r2SCAN+U shifted to the HSE06 gap predicts that triclinic K2UO2(C2O4)(SO4)·3H2O (P-1, No. 2) has an onset of direct absorption at 1 per μm of 4.10 eV, a computed onset above band gap of 0.35 eV, an onset of direct absorption at 10 per μm of 4.17 eV, a direct absorption at 589 nm of 0.00 per μm and an efficiency of an ideal solar cell 0.5 μm thick by direct absorption of 0.1 %.
PBEsol+SOC predicts that rhombohedral NaCeS2 (R-3m, No. 166) has a net magnetic moment of 0.24 μB/atom.
r2SCAN+rVV10 predicts that hexagonal MoC (11-20) deposited on rhombohedral CaPtF6 (01-12) (remark: this method failed a lab check: work of separation) has a work of separation of 2.32 J/m².
DFT-r2SCAN predicts that triclinic NaC9H7O7 (P-1, No. 2) (-1.5% [001] uniaxial strain, lateral dimensions fixed) has a lowest optical phonon at the zone centre (negative if imaginary) of 55.15 cm⁻¹, a mean electronic relative permittivity of 2.638 and a long-wavelength refractive index (mean over directions) of 1.624.
DFT-r2SCAN predicts that hexagonal SrInAsO (P63mc, No. 186) has a bulk over shear modulus of 1.85, a longitudinal sound speed of 4.34 km/s, a transverse sound speed of 2.44 km/s, a mean sound speed of 2.71 km/s, a Debye temperature of 283 K and a minimum lattice thermal conductivity of 0.63 W/(m K).
r2SCAN+rVV10 gives tetragonal Hg5Ga2Te8 (I-4m2, No. 119) a formation energy of -0.24 eV/atom.
DFT-r2SCAN predicts that stannite copper cobalt germanium sulfide has a largest spin moment within a sphere of 2.25 μB.
DFT-HSE06 gives NaCuHfSe3 (Pnma) a computed least direct gap of 1.13 eV and a computed band gap with spin-orbit coupling of 1.10 eV. Measurements on NaCuHfSe3 (P21/m) find a band gap of 1.3 eV (powder, diffuse reflectance).
HSE06+SOC predicts that the interface of Si1−xGex (x = 0.875) with Ge on a (110) Si0.625Ge0.375 substrate has an electron barrier from the first layer into the second of -0.0179 eV, a hole barrier from the first layer into the second of -0.135 eV, a computed first layer's gap of 0.646 eV and a computed second layer's gap of 0.493 eV.
DFT-r2SCAN predicts that tetragonal ScCuAg2 (I-4m2, No. 119) has a permittivity at 633 nm (ε1) of -2.9 and a permittivity at 633 nm (ε2) of 11.
DFT-r2SCAN predicts that monoclinic BaPt2Sb2 (C2/m, No. 12) has an electrons per atom (filled shells, Ba 5p) of 6.0, a band centre from the Fermi level (filled shells, Ba 5p) of -13.54 eV, an electrons per atom (filled shells, Pt 5d) of 9.2, a band centre from the Fermi level (filled shells, Pt 5d) of -3.42 eV, an electrons per atom (filled shells, Sb 5s) of 1.7 and a band centre from the Fermi level (filled shells, Sb 5s) of -9.78 eV.
DFT-r2SCAN gives monoclinic Ni3Pd4Cu (C2/m, No. 12) a mean Bader basin volume (Ni) of 10.9 Å³, a mean Bader basin volume (Pd) of 15.2 Å³ and a mean Bader basin volume (Cu) of 10.9 Å³.
DFT-r2SCAN predicts that monoclinic La2PdAg (P21/m, No. 11) has a field gradient Vzz (Pd) of 5.53 ×10²¹ V/m², a field gradient's asymmetry (Pd) of 0.37, a quadrupole coupling size (Pd) of 88.3 MHz, a highest NQR line (Pd) of 25.8 MHz, a field gradient Vzz (Ag) of 6.75 ×10²¹ V/m² and a field gradient's asymmetry (Ag) of 0.33.
r2SCAN+U predicts that monoclinic BaMn2O(PO4)2 (C2, No. 5) has a mean field temperature of 105 K, a Curie Weiss temperature of 105 K and a magnon bandwidth of 27 meV.
r2SCAN+rVV10 gives tetragonal YAgBi2 (P4/nmm, No. 129) a unscreened plasma energy of free electrons of 4.70 eV, a least unscreened plasma energy over polarisations of 2.85 eV, a lowest plasmon of 13.23 eV, a sunlight absorbed by an opaque piece of 41 %, a daylight through a 10 nm film of 22 % and a width of hyperbolic range of 0.00 eV.
DFT-r2SCAN predicts that orthorhombic silver metasilicate (P212121, No. 19) has a volume of 13.4 Å³/atom. Experimentally, it has a volume of 13.35 Å³/atom (diffraction).
r2SCAN with HSE06 band edges gives the F_O defect in rhombohedral Y4Ti3GeO14 (R-3m, No. 166) (site multiplicity 18, Wyckoff letter h, frac. coords 0.14 0.86 0.69) (remark: further charges may be stable) an emission width at 300 K (hole capture at charge 0) of 0.66 eV.
r2SCAN+rVV10 gives cubic K2Se (110) deposited on monoclinic Ba2TiO4 (10-1) a work of separation of 0.621 J/m², a shortest distance across of 2.54 Å and an interface dipole of -0.0336 eV.
a hydrogen-like model (on r2SCAN's band mass) predicts that the Se_i defect in orthorhombic Hg3CdSe4 (Pmn21, No. 31) (remark: a hydrogen-like estimate) has a defect's donor level, below the conduction-band bottom of 0.00 eV.
DFT-HSE06 gives monoclinic RaCrN3 (P21/m, No. 11) a computed gap of one spin of 1.92 eV.
DFT-r2SCAN gives orthorhombic BaCd2 (Imma, No. 74) a resistivity rise at 300 K of 0.34 % per K, a resistivity at 77 K of 18 μΩ cm, a resistivity of 8nm wire along best of three axes at 300 K of 92 μΩ cm, a current weighted mean free path at 300 K of 4.9 nm, a Drude lifetime at 300 K of 8.0 fs and an electronic thermal conductivity by Wiedemann Franz at 300 K of 9.6 W/(m K).
r2SCAN+rVV10 predicts that monoclinic KInSn2Br6 (C2/c, No. 15) has a field gradient Vzz (K) of 1.35 ×10²¹ V/m², a field gradient's asymmetry (K) of 0.21, a quadrupole coupling size (K) of 1.96 MHz, a highest NQR line (K) of 0.989 MHz, a field gradient Vzz (In) of -2.57 ×10²¹ V/m² and a field gradient's asymmetry (In) of 0.67.
r2SCAN with HSE06 band edges gives the S_F defect in orthorhombic Ag2Zr(SeO3)2F2 (Cmce, No. 64) (Wyckoff position 8f (0, 0.09, 0.12), chemical potentials set by the host's decomposition products) (remark: further charges may be stable) a formation energy with Fermi level in mid gap of 5.06 eV.
DD-RSH-CAM predicts that F on O's site in Tb3ONSe2 (C2/m) (remark: 4f levels left out) has a transition level above valence band (+1/0) of 3.23 eV and a transition level below conduction band (+1/0) of 0.06 eV.